Computed values

Sr3LaBiCu2HgO10 (P1) by r2SCAN+U => partial DOS of Sr 4d states at E_F per eV and Sr atom 0.003, partial DOS of La 5d states at E_F per eV and La atom 0.004, partial DOS of La 4f states at E_F per eV and La atom 0.006, partial DOS of Bi 6s states at E_F per eV and Bi atom 0.20, partial DOS of Bi 6p states at E_F per eV and Bi atom 0.015, partial DOS of Cu 3d states at E_F per eV and Cu atom 0.14
NH4ScAs2O7 (P21/c, monoclinic), antisite Sc on the As sublattice, crystallographic site 4e, x/a = 0.44, y/b = 0.63, z/c = 0.69 by r2SCAN with HSE06 band edges (remark: further charges may be stable; The perfect crystal gains by a distortion that a defect or a carrier set off in another calculation, so it is probably unstable at 0 K, and these numbers are for the undistorted form; From another starting structure this defect rearranged the whole cell, so a lower form exists, its energies are upper limits, and its levels may be wrong) => (0/1-) CTL above the VBM 2.47 eV, (0/1-) CTL below the CBM 3.42 eV, (1-/2-) CTL above the VBM 2.53 eV, (1-/2-) CTL below the CBM 3.36 eV
Y5Sn2Si2 (Cmce, orthorhombic) by r2SCAN => 11 component of the elastic stiffness tensor in Voigt notation 148 GPa, 12 component of the elastic stiffness tensor in Voigt notation 30.7 GPa, 13 component of the elastic stiffness tensor in Voigt notation 30.2 GPa, 22 component of the elastic stiffness tensor in Voigt notation 119 GPa, 23 component of the elastic stiffness tensor in Voigt notation 33.3 GPa, 33 component of the elastic stiffness tensor in Voigt notation 120 GPa
Y6Ru2In (Immm, orthorhombic), 99Ru Mössbauer parameters by r2SCAN => mean IS (vs. metallic Ru) 0.17 mm/s
CdZn4Te4S (Imm2), at 300 K by r2SCAN+rVV10 => lattice thermal conductivity κ_L 8.5 W/mK, lattice thermal conductivity without isotope scattering 8.8 W/mK, lattice thermal conductivity at a grain size of 100 nm 3.7 W/mK, phonon thermal diffusivity 5.9 mm²/s, C_V per unit volume 1.45 MJ/(m³ K), heat-capacity-weighted relative anharmonic linewidth (% of phonon frequency) 1.1
amorphous Ge17In12Te71 by r2SCAN+rVV10 (remark: a learned potential made the glass) => dens. 5.60 g/cm³
beta-silver gallium oxide, hole carriers by r2SCAN+SOC (remark: The undoped crystal's own electrons and holes change the coefficient by 10 μV/K or more up to 10¹⁹ per cm³ at 600 K and up to 10²⁰ at 900 K, and the second set's often at heavier doping and lower temperature too. Those values, of which some even have their sign reversed, hang on the gap, and on giving electrons and holes the same relaxation time. r2SCAN usually makes a gap too narrow. HSE06 gives these bands a gap of 1.78 eV; The holes are so heavy that they may hop rather than move in bands, which the calculation assumes) => largest ratio of power factor to scattering time at 300 K 13 ×10¹⁰ W/(m K² s), largest ratio of power factor to scattering time at 600 K 16 ×10¹⁰ W/(m K² s), largest ratio of power factor to scattering time at 900 K 15 ×10¹⁰ W/(m K² s)
SiGeS4 (I-4, tetragonal) by r2SCAN => V/N 23.2 A^3/atom
crystalline AlCu electrode on HfO2 by r2SCAN with HSE06 band edges (remark: a learned potential made the glass; doubtful) => hole injection barrier 4.291 eV
CaFeCoSiGe (P4mm, tetragonal) by vdW-DF2 => average DOS within approximately ±0.4 eV of the Fermi level 0.763 states/eV per atom, degree of spin polarisation around E_F -27.04 %, maximum spin magnetic moment on a single atom 0.923 Bohr magnetons
In5AsAlP7 (R3m, rhombohedral) by PET-MAD-S 1.6 (machine-learned potential) => E_f -0.29 eV atom⁻¹
Ti4FeRu5 (P4/mmm, tetragonal) by r2SCAN => relative change in magnetic moment per unit volumetric strain, (dM/M)/(dV/V) 0.48, hydrostatic bulk modulus 227 GPa
ZnMn2SnO6 (R3, rhombohedral), ferromagnetically ordered by PBEsol => net spin moment 0.80 μB/atom
Ca5Au4Ga (P4/mmm, tetragonal) by r2SCAN => distance between the nearest calcium and gold atoms 3.11 angstrom, distance between the nearest calcium and gallium atoms 3.17 angstrom
PdSeO3 (palladium selenite) (P21/m, monoclinic), Cl substitutional on O, crystallographic site 4f, (x, y, z) = (0.3, 0.54, 0.29) by r2SCAN+rVV10 with HSE06 band edges (remark: further charges may be stable) => (1+/0) CTL above the VBM 1.18 eV, (1+/0) CTL below the CBM 1.66 eV
a-Ge44Te45Se11 (at.%) by r2SCAN+rVV10 (remark: a learned potential made the glass) => mass density ρ_m 5.310 g/cm³, Young's modulus (Y) 25.8 GPa, mean coordination number (MCN) 2.87, average nearest-neighbor bond length 2.651 angstrom, formation energy E_f 0.0160 eV atom⁻¹
Y4TeSe3 (P63/mmc, hexagonal) by r2SCAN => V/N 25.2 A^3/atom
K2NaI2Br (Immm, orthorhombic) by r2SCAN => lowest zone-center optical phonon frequency (negative if imaginary) -62.62 cm-1, ε_∞ (isotropic average) 2.737, static refractive index n(0) averaged over directions 1.655
Cd2Mg4S5Se (P3m1, trigonal), strained +1.5% in shear between [11-20] and [0001] by PBE0 => computed min. direct gap 2.975 eV
C18H12O14Yb2 (P-1) by r2SCAN+rVV10 => V/N 10.5 A^3/atom; vs experimental value: volume 10.81 Å³/atom (295 K, diffraction)
CsCl-type ZrPd by r2SCAN => interband ε_2 averaged over 800–2500 nm 25
HoCu4Al8 (I4/mmm) by r2SCAN => real part ε_1 of the complex permittivity for 633 nm light -3.3, imaginary relative permittivity (2nk) at 633 nm 34
NiPd2Pt9 (P4/mmm, tetragonal) by r2SCAN => average QTAIM charge of Ni 0.58 e, average QTAIM charge of Pd 0.18 e, average QTAIM charge of Pt -0.10 e
MnPaBr6 (R-3, rhombohedral) by r2SCAN+U+rVV10 => μ_0M 0.28 T
ZnO (zinc(II) oxide) (P63mc, hexagonal) by r2SCAN+SOC (remark: The undoped crystal's own electrons and holes change the coefficient by 10 μV/K or more up to 10¹⁸ per cm³ at 900 K, and the second set's often at heavier doping and lower temperature too. Those values hang on the gap, and on giving electrons and holes the same relaxation time. r2SCAN usually makes a gap too narrow) => intrinsic Seebeck coefficient at 600 K with DOS scattering -931 μV K⁻¹, intrinsic Seebeck coefficient at 900 K with DOS scattering -608 μV K⁻¹
BiPd2F8 (C2/m, monoclinic) by r2SCAN => T_MF 183 K
Co(0001)/Li2O(111) by r2SCAN+rVV10 (remark: this method failed a lab check: a work of adhesion's change between two substrates) => work of interfacial separation per unit area 0.65 J/m^2, metal–substrate work of adhesion W_a (not exceeding 2σ_metal) 0.65 J/m^2, contact angle 138 degrees
PdGa2Sn (P21/m, monoclinic) by r2SCAN => E_f -0.20 eV atom⁻¹
BaSnO3(110) (Pm-3m)/HfO2(110) (Fm-3m) interface by r2SCAN+rVV10 with HSE06 band edges => hole barrier from BaSnO3 into HfO2 -0.54 eV, electron barrier from HfO2 into BaSnO3 -3.39 eV
BaMnRuO6 (P312, trigonal) by HSE06 => high-frequency dielectric constant ε_∞ 5.96, refr. index 2.44, Δn 0.742, normal-incidence reflectivity from ε_∞ 0.175, clamped-ion polarisability 19.1 Å³ per formula unit
Ho3Ru2Ge3 (Cmcm, orthorhombic) by r2SCAN => unscreened Drude ħω_p 2.22 eV, smallest eigenvalue of the unscreened plasma frequency tensor 1.83 eV, lowest plasmon frequency 16.96 eV, solar energy absorption of an opaque layer 51 %, visible transmittance T_vis at a film thickness of 10 nm 32 %, hyperbolic spectral bandwidth Δ(ħω) 0.00 eV
GaN/Be0.5Lu0.5O1.07N0.12 interface by r2SCAN with hybrid band edges (remark: a learned potential made the glass) => hole barrier from GaN into Be0.5Lu0.5O1.07N0.12 0.407 eV